We ran HSE06 on CaMgSn2O6 [C2/m] (2 + 2 superlattice) and found that its formation energy is -2.11 eV/atom.

When SrCoCuGe2 [I-4m2] is calculated with r2SCAN, the mean Bader basin volume (Sr) is 17.8 Å³, the mean Bader basin volume (Co) is 15.2 Å³, the mean Bader basin volume (Cu) is 15.1 Å³ and the mean Bader basin volume (Ge) is 21.5 Å³.

When a native Cu interstitial in chalcopyrite CuBSe₂ [I4̄2d] (under the most favorable growth conditions for the defect) is calculated with r²SCAN with HSE06 band edges, the formation energy with Fermi level in mid gap is 2.75 eV.

We ran LDA on PdIn2 [Fm-3m] and found that its formation energy is -0.44 eV/atom.

When Ti₂Ge [P6̄2m] is calculated with r2SCAN, the resistivity at 300 K is 36.0 μΩ cm.

When TcRb₂I₄Br₂ [I4/mmm] is calculated with r²SCAN+rVV10 shifted to the HSE06 gap, the theoretical onset above band gap is 0.34 eV, the onset of direct absorption at 10 per μm is 2.31 eV, the direct absorption at 589 nm is 0.41 per μm and the efficiency of an ideal solar cell 0.5 μm thick by direct absorption is 16.5 %.

When CrMg₂F₆ [P4₂/mnm] is calculated with r²SCAN+U, the density is 3.47 g/cm³.

When GaInZn [P4/nmm] is calculated with r2SCAN, the shear modulus is 12.5 GPa, the Young's modulus is 34.9 GPa, the Poisson ratio is 0.40, the density is 7.08 g/cm³, the hydrostatic bulk modulus is 55.7 GPa and the universal anisotropy index is 0.59.

When HfSc₃Y [P1̄] is calculated with r2SCAN, the bulk modulus is 59 GPa.

When BaZn2AlSn [I4mm] is calculated with r2SCAN, the bulk modulus is 51 GPa.

We ran Boltzmann equation in r²SCAN+rVV10, with S's mass set to 79 on CeBa₃S₇ [Imm2] (temperature: 300, mass of: S, mass: 79.0) and found that its mean lattice thermal conductivity at 300 K by the Boltzmann equation in r2SCAN, with one element's mass changed is 1.91 W/(m K), its lattice thermal conductivity in its best direction at 300 K by the Boltzmann equation in r2SCAN, with one element's mass changed is 2.23 W/(m K), its lattice thermal conductivity in its worst direction at 300 K by the Boltzmann equation in r2SCAN, with one element's mass changed is 1.53 W/(m K), its ratio of the best direction's lattice thermal conductivity to the worst's at 300 K by the Boltzmann equation in r2SCAN, with one element's mass changed is 1.45, its mean lattice thermal conductivity with one isotope of each element at 300 K by the Boltzmann equation in r2SCAN, with one element's mass changed is 1.92 W/(m K) and its mean width of the phonons, as a share of their frequency, at 300 K by the Boltzmann equation in r2SCAN, with one element's mass changed is 1.57 %.

We ran HSE06 on Hg substituting for Al in In2GaAl2As5 [I-4m2] (1 in 6) and found that its substitution energy is 2.21 eV.

When nickel thiogallate [P3̄m1] is calculated with r²SCAN+rVV10, the electron density of states mass is 1.5 m_e, the effective density of conduction states at 300 K is 4.7e+19 per cm³, the distance to the next conduction band of its spin is 0.00 eV, the hole mass is 1.1 m_e, the hole density of states mass is 3.0 m_e and the effective density of valence states at 300 K is 1.3e+20 per cm³.

We ran r²SCAN+rVV10 on amorphous 54SnO₂–46ZnO (mol%) (remark: a learned potential made the glass) and found that its density is 6.28 g/cm³.

We ran r2SCAN on dimagnesium silicate [Fddd] and found that its shear modulus is 71.4 GPa, its Young's modulus is 182 GPa, its Poisson ratio is 0.27, its density is 3.21 g/cm³, its hydrostatic bulk modulus is 130 GPa and its universal anisotropy index is 1.1. Experiment gives Mg2SiO4 (Pnma) a shear modulus of 81.7 GPa (ultrasonic) and a Young's modulus of 198 GPa (296 K, from the bulk modulus and Poisson's ratio measured by Chung). Experiment gives Mg2SiO4 (forsterite, Pnma) a density of 3.214 g/cm³ (298 K, theoretical, from X-ray diffraction) and a bulk modulus of 128.2 GPa. Experiment gives Mg2SiO4 (orthorhombic, Pnma) a Poisson's ratio of 0.239 (293 K, polycrystal average from single-crystal data).

We ran r2SCAN on HgZnS2 [I-42d] and found that its rms displacement at 298 K (Hg, c) is 0.166 Å, its rms displacement at 298 K (Hg, perpendicular to c) is 0.149 Å, its rms displacement at 298 K (Zn, c) is 0.114 Å, its rms displacement at 298 K (Zn, perpendicular to c) is 0.115 Å, its rms displacement at 298 K (S, c) is 0.109 Å and its rms displacement at 298 K (S, perpendicular to c) is 0.107 Å.

When the (0001) face of Bi₃CuZr₅ [P6₃/mcm] (half a layer of Zr₂Cu termination above Zr₃Bi₃) is calculated with r2SCAN, the outer atoms move out from slab middle (Zr) is -0.24 Å and the outer atoms move out from slab middle (Cu) is -0.34 Å.

We ran r²SCAN+rVV10 on La₈NSe₄S₃ [R3̄m] and found that its unscreened plasma energy of free electrons is 2.47 eV, its least unscreened plasma energy over polarisations is 2.29 eV, its lowest plasmon is 2.16 eV, its width of clear window above plasmon is 0.00 eV, its plasmonic quality −ε1/ε2 at 633 nm is 0.81 and its sunlight absorbed by an opaque piece is 48 %.

We ran r2SCAN on GaZn₆Au₆ [P6/mmm] and found that its formation energy is -0.13 eV/atom.

When Cu₈Fe₂O₂₁P₄ [C2] is calculated with r²SCAN+U shifted to the HSE06 gap, the refractive index at 589 nm (along b) is 2.10, the refractive index at 589 nm (at 9° from a) is 2.15 and the refractive index at 589 nm (nearly perpendicular to the ab plane) is 2.30.

When MnHfSi [Pnma] is calculated with r2SCAN, the volume is 15.6 Å³/atom.

When Ga₄ZnMg₃ [C2/m] is calculated with r2SCAN, the resistivity times mean free path along worst axis is 14.2 ×10⁻¹⁶ Ω m².

When Li3Cr2ZrS6 [C2/m] is calculated with r2SCAN, the electrons per atom (filled shells, Cr 3d) is 4.7, the band centre from the Fermi level (filled shells, Cr 3d) is -3.16 eV, the electrons per atom (filled shells, Zr 4d) is 2.6, the electrons per atom (filled shells, S 3p) is 4.9 and the band centre from the Fermi level (filled shells, S 3p) is -4.30 eV.

We ran r2SCAN on dyscrasite (Ag₃Sb) [Pmm2] and found that its states at Fermi level with spin-orbit coupling is 0.28 per eV per atom.

When In₂Ni₂La [C2/m] is calculated with r2SCAN, the elastic constant (C44) is 50.6 GPa, the elastic constant (C55) is 37.0 GPa, the elastic constant (C66) is 25.6 GPa, the elastic constant (C15) is 6.8 GPa, the elastic constant (C25) is -15.0 GPa and the elastic constant (C35) is -12.8 GPa.

When Bi₂Si₂O₇ [C2/m] is calculated with r2SCAN (remark: elastically unstable), the elastic constant (C44) is 52.1 GPa, the elastic constant (C55) is 74.3 GPa, the elastic constant (C66) is -17.6 GPa, the elastic constant (C15) is -19.1 GPa, the elastic constant (C25) is 32.6 GPa and the elastic constant (C35) is 10.5 GPa.

When a N-on-P substitution in SrPTe₃ [P2₁/c] (under the most favorable growth conditions for the defect) is calculated with r²SCAN+rVV10 with HSE06 band edges, the formation energy with Fermi level in mid gap is 2.84 eV.

When ZnErCsTe₃ [Cmcm] is calculated with r²SCAN+rVV10, the band centre from the valence band top (filled shells, Te 5s) is -10.68 eV, the electrons per atom (filled shells, Te 5p) is 4.9 and the band centre from the valence band top (filled shells, Te 5p) is -2.00 eV.

We ran r2SCAN on V₂KS₂O [P4/mmm] ((001) in-plane biaxial strain of +0.8%) and found that its magnetic moment is 0.00 μB/atom.

When tin(II) bromide iodide [P3m1] is calculated with r²SCAN+rVV10, the electrons per atom (filled shells, Sn 5s) is 2.0, the band centre from the valence band top (filled shells, Sn 5s) is -5.18 eV, the electrons per atom (filled shells, Sn 5p) is 1.6, the electrons per atom (filled shells, I 5p) is 5.2, the band centre from the valence band top (filled shells, I 5p) is -1.95 eV and the electrons per atom (filled shells, Br 4p) is 5.3.

We ran r²SCAN+rVV10 on Tl2Sn2S3 [I213] and found that its volume is 30.9 Å³/atom.

We ran r2SCAN on SnSiF6 [C2/c] (at 300 K) and found that its cubic forces at classical thermal displacements percent of harmonic is 15, its four phonon percent of heat carrying phonons scattering is 27 and its tunnelling percent of conductivity is 29.